First-principles data

Calculations on Na2SO3 (P-3) with HSE06 hybrid DFT yield a calculated smallest direct gap of 6.72 eV.

With HSE06 hybrid DFT, we obtain for RbTcHCl6 (P1) a calculated smallest direct gap of 2.93 eV.

Calculations on orthorhombic CdGa4Sb4Se (Imm2, no. 44) with HSE06 hybrid DFT yield a calculated smallest direct gap of 0.73 eV and a calculated band gap including spin-orbit coupling of 0.56 eV.

With HSE06 hybrid DFT, we obtain for olivine-type Mg2SnSe4 a calculated smallest direct gap of 2.37 eV.

With r2SCAN meta-GGA, we obtain for orthorhombic GeB4O7 (Pmn21, no. 31) a calculated smallest direct gap of 5.41 eV.

Calculations on Rb2Pd3Te4 (Fmmm) with HSE06 hybrid DFT yield a calculated smallest direct gap of 1.35 eV, a calculated band gap including spin-orbit coupling of 1.00 eV, a D_calc of 5.63 g/cm^3 and a formation energy with respect to competing phases of -50 meV/atom.

Experiment gives CrCl3 (R-3) an optical gap of 1.76 eV (single crystal, low-temperature absorbance). Calculations on rhombohedral CrCl3 with HSE06 hybrid DFT yield a calculated smallest direct gap of 3.93 eV.

With r²SCAN+U, we obtain for monoclinic Tl5V3O12 (C2/c, no. 15) a calculated smallest direct gap of 1.86 eV and a calculated band gap including spin-orbit coupling of 1.83 eV.

Calculations on monoclinic Fe3(SO4)4·2H2O (P21/c, no. 14) with r²SCAN+U yield a calculated smallest direct gap of 0.61 eV.

Calculations on ZnSc2O4 spinel with HSE06 hybrid DFT yield a calculated smallest direct gap of 4.88 eV.

With DD-RSH-CAM with spin-orbit coupling, we obtain for cubic SrF2 (Fm-3m, no. 225) (geometry optimized with r2SCAN) a calculated smallest direct gap of 13.06 eV.

With HSE06 hybrid DFT, we obtain for triclinic C8H8BiCl3N4 (P-1, no. 2) a calculated smallest direct gap of 3.68 eV, a calculated band gap including spin-orbit coupling of 3.64 eV and a calculated direct band gap with SOC of 3.64 eV.

With HSE06 hybrid DFT, we obtain for tetragonal Ag2ZnF8 (P4/mcc, no. 124) a calculated smallest direct gap of 3.08 eV and a calculated band gap including spin-orbit coupling of 3.03 eV.

Calculations on monoclinic Na3YI6 (C2, no. 5) with HSE06 hybrid DFT yield a calculated smallest direct gap of 4.31 eV, a calculated band gap including spin-orbit coupling of 3.89 eV and a calculated direct band gap with SOC of 4.12 eV.

Calculations on monoclinic TaNbO5 (Cc, no. 9) with r²SCANh yield a calculated smallest direct gap of 4.32 eV, a calculated band gap including spin-orbit coupling of 4.13 eV, a D_calc of 7.04 g/cm^3 and a formation energy with respect to competing phases of 2 meV/atom.

Calculations on triclinic Ce3PuN6 (P-1, no. 2) with HSE06 hybrid DFT yield a calculated smallest direct gap of 1.92 eV.

Calculations on NaTlSrF6 (P-31c) with HSE06 hybrid DFT yield a calculated smallest direct gap of 5.77 eV, a calculated band gap including spin-orbit coupling of 5.74 eV and a calculated direct band gap with SOC of 5.74 eV.

With r²SCAN+rVV10, we obtain for C28H32N2O4S4 (P-1) a calculated smallest direct gap of 3.63 eV.

Calculations on orthorhombic Cs3Cu2Cl7 (Ccce, no. 68) with HSE06 hybrid DFT yield a calculated smallest direct gap of 2.60 eV.

With HSE06 hybrid DFT, we obtain for monoclinic Na3Pu2TiS6 (C2/m, no. 12) a calculated smallest direct gap of 1.64 eV.

Calculations on monoclinic MgSeO3·2H2O (P21/c, no. 14) with HSE06 hybrid DFT yield a calculated smallest direct gap of 6.48 eV and a calculated band gap including spin-orbit coupling of 6.36 eV.

Calculations on stannite Cu2HgGeTe4 (I-42m, no. 121) with HSE06 hybrid DFT yield a calculated smallest direct gap of 0.40 eV and a calculated band gap including spin-orbit coupling of 0.12 eV.

Calculations on rhombohedral CeIn2GaI6 (R3, no. 146) with HSE06 hybrid DFT yield a calculated smallest direct gap of 3.17 eV.

In experiments on CsBa2SnS4Cl (α, monoclinic), the band gap is 2.6 eV. With HSE06 hybrid DFT, we obtain for tetragonal CsBa2SnS4Cl (I4/mcm, no. 140) a calculated smallest direct gap of 3.44 eV, a calculated band gap including spin-orbit coupling of 3.37 eV and a calculated direct band gap with SOC of 3.44 eV.

Calculations on delafossite SmCuO2 with HSE06 hybrid DFT (remark: 4f levels left out) yield a calculated smallest direct gap of 3.89 eV.

With HSE06 hybrid DFT, we obtain for CsK3Na2Bi2 (P3m1) a calculated smallest direct gap of 0.44 eV and a calculated band gap including spin-orbit coupling of 0.00 eV.

Calculations on C18H14Cl4N2O6 (P-1) with HSE06 hybrid DFT yield a calculated smallest direct gap of 3.10 eV and a calculated band gap including spin-orbit coupling of 3.06 eV.

With r2SCAN meta-GGA, we obtain for rhombohedral CaSbF6 (R-3, no. 148) a calculated smallest direct gap of 0.78 eV and a calculated band gap including spin-orbit coupling of 0.62 eV.

Experimentally, MgMoO4 (C2/m) has an optical gap of 4.97 eV (the energy at which the edge's Urbach tails converge, from 100 to 500 K, by optical absorption, on a single crystal). Calculations on rhombohedral MgMoO4 (R-3c, no. 167) with r2SCAN meta-GGA yield a calculated smallest direct gap of 4.33 eV.

With HSE06 hybrid DFT, we obtain for cubic perovskite SrSiO3 a calculated smallest direct gap of 5.51 eV and a calculated band gap including spin-orbit coupling of 4.82 eV.

Calculations on rhombohedral KAl3(SO4)2(OH)6 (R-3m, no. 166) with r²SCAN+rVV10 yield a calculated smallest direct gap of 7.06 eV.

Calculations on hexagonal Mg(OH)Cl (P63mc, no. 186) with HSE06 hybrid DFT yield a calculated smallest direct gap of 5.94 eV and a calculated band gap including spin-orbit coupling of 5.90 eV.